Calculated properties

We ran r2SCAN meta-GGA on tetragonal rutile SnO2 (ε_biax = -3% in the (001) plane) and found that its mean atomic volume is 12 Å³ per atom. When unstrained SnO2 (P42/mnm) is measured, the volume is 11.91 Å³/atom (diffraction).
We ran PET-OMAD-S+D3(BJ) (machine-learned potential) on a sheet of Hf3ZrSe8 (P2/m) (1 layer) and found that its cleavage energy is 0.7 J/m^2.
When Ba2TiSnO6 (P4mm) (+1% biaxial strain in the (001) plane, other dimensions held) is calculated with HSEsol, the calculated minimum vertical band gap is 4.051 eV.
We ran G0W0@r²SCAN on Lu3GaO6 (R-3) (start: r²SCAN) and found that its minimum direct band gap Eg (G0W0 on r2SCAN) is 6.37 eV and its difference between the direct and fundamental band gaps (G0W0 from r2SCAN) is 0.15 eV.
We ran the Bethe-Salpeter equation (on r²SCAN's bands) on trigonal ordered Ga0.5Al0.5N (No. 156) and found that its BSE binding energy of the lowest singlet exciton is 0.143 eV, its first bright exciton energy above S1 is 0.000 meV and its energy of the first non-dark singlet exciton relative to the lowest singlet is 0.000 meV.
We ran r²SCAN+rVV10 on MgSc2Te4 (Fd-3m) and found that its D_calc is 4.74 g/cc, its energy relative to competing phases is 8 meV per atom and its energy of cohesion is 4.21 eV/atom.
We ran HSE06 hybrid DFT on tetragonal TiThBr8 (No. 82) and found that its calculated direct gap Eg^dir is 2.60 eV.
When orthorhombic Na3Sb (No. 25) (+1.6% [010] uniaxial strain) is calculated with GGA-PBEsol, the E(ε) − E(0) is 0.727 meV per atom and the uniaxial stress σ (positive in tension) is 0.582 GPa.
When natroxalate (Na2C2O4) is calculated with HSE06, of the electrons alone, at long wavelengths, the optical index n is 1.479 and the birefringence δ is 0.160. When it is measured, the refractive index is 1.524 (at 589 nm, middle principal value).
When rhombohedral ordered PbS0.5Te0.5 (No. 166) is calculated with GGA-PBE, the mean atomic volume is 31 Å³ per atom.
We ran r2SCAN meta-GGA on Li4CuZnO4 (Imm2) and found that its D_calc is 3.89 g/cc, its energy relative to competing phases is 67 meV per atom and its energy of cohesion is 3.95 eV/atom.
We ran r²SCAN+rVV10 on orthorhombic Hg3Cs2Te4 (No. 72) and found that its bulk modulus B0 is 21 GPa.
We ran r2SCAN meta-GGA on orthorhombic NiGe2 (No. 64) and found that its D_calc is 7.62 g/cc, its energy relative to competing phases is 89 meV per atom, its energy of cohesion is 4.22 eV/atom and its total DOS at the Fermi energy is 0.37 per eV per atom.
We ran r²SCAN with the coupling to phonons on tetragonal CuNaH3 (No. 139) and found that its electronic heat capacity coefficient γel (r2SCAN functional) is 1.80 mJ/(mol K²).
When hexagonal PdTiSi (No. 189) is calculated with r2SCAN meta-GGA, the mean atomic volume is 15 Å³ per atom.
We ran r²SCAN+U on monoclinic Fe3MgB8O16 (No. 5) and found that its maximum local magnetic moment is 3.46 μB, its magnetic polarization J is 0.00 T and its energy of the lowest non-ferromagnetic order relative to the ferromagnetic state is -5 meV per magnetic atom.
We ran r²SCAN+rVV10 with independent particles and HSE06's gap, where absorption reaches 1 per μm on orthorhombic InSrPO4 (No. 62) (remark: by direct transitions alone, 0.14 eV above the indirect gap) and found that its photon energy at α = 1 × 10⁴ cm⁻¹ is 4.09 eV.
We ran RPBE on hexagonal Li3As (No. 194) (+1% [0001] uniaxial strain) and found that its mean atomic volume is 17 Å³ per atom. As measured, unstrained Li3As (P63/mmc) has a volume of 16.27 Å³/atom (diffraction).
We ran r2SCAN meta-GGA on PdPtAl4 (P4/mmm) and found that its formation energy per atom is -0.8 eV/atom.
When cubic Cr4MnCu3O12 (No. 204) is calculated with r2SCAN meta-GGA, the maximum local magnetic moment is 4.51 μB, the magnetic polarization J is 0.00 T, the magnitude of the spin polarisation of the Fermi-level density of states is 0.0 % and the energy of the lowest non-ferromagnetic order relative to the ferromagnetic state is -60 meV per magnetic atom.
When monoclinic CoLi2Br2Cl2 (No. 6) is calculated with r²SCAN+rVV10, the maximum local magnetic moment is 2.59 μB, the magnetic polarization J is 0.00 T and the energy of the lowest non-ferromagnetic order relative to the ferromagnetic state is -18 meV per magnetic atom.
When LiAgPo (F-43m) is calculated with r²SCAN+rVV10, the bulk modulus B0 is 38 GPa.
When Y4Cd3Hg (Im-3m) is calculated with GGA-PBEsol, the D_calc is 7.438 g/cc, the mean nearest-neighbor separation is 3.188 Å, the a is 7.361 Å, the average distance between Cd and its 8 nearest neighbours is 3.188 Å and the average distance between Hg and its 8 nearest neighbours is 3.188 Å.
We ran revPBE on trigonal AlIn2N3 (No. 164) (+2.4% [0001] uniaxial strain) and found that its calculated minimum vertical band gap is 0.990 eV.
We ran GGA-PBEsol on AlB2-type TaB2 (P6/mmm) (+1.8% shear strain between [1-100] and [0001]) and found that its lowest zone-center optical phonon frequency (negative if imaginary) is 407.3 cm^-1, its total EPC strength λ is 0.866 and its electron MFP at 300 K is 6.586 nm.
We ran VASP (PBEsol) on CuAlS2, doped with 10^18 cm⁻³ Zn, grown at 400 °C with anion share 1 and copper share 1 and found that its acceptor level measured from the valence-band edge is 0.215 eV and its supersaturation of the dopant is -0.364 eV.
When orthorhombic Sn3Pt2Mn3Li (No. 44) is calculated with r2SCAN meta-GGA, the formation energy per atom is -0.3 eV/atom.
We ran revPBE+D3 on cubic ordered Al0.75Ga0.25P (No. 215) (remark: doubtful: it includes the strain energy of another functional's geometry) and found that its formation energy per atom is -0.6 eV/atom.
When rock-salt SrSe (Fm-3m) (-0.8% uniaxial strain along [110]) is calculated with DFT-LDA, the mean atomic volume is 29 Å³ per atom. Measurements on unstrained SrSe (Fm-3m) find a volume of 30.23 Å³/atom (diffraction).
When ScC2O4Br3 (C2/m) is calculated with r²SCAN+rVV10, the ε(0) is 5.
We ran GGA-PBE on AlB2-type ScB2 (P = 6 GPa) and found that its lowest zone-center optical phonon frequency (negative if imaginary) is 433.2 cm^-1.
When hexagonal PdBaH3 (No. 194) is calculated with r2SCAN meta-GGA, the D_calc is 5.68 g/cc, the energy of cohesion is 3.06 eV/atom and the total DOS at the Fermi energy is 0.37 per eV per atom.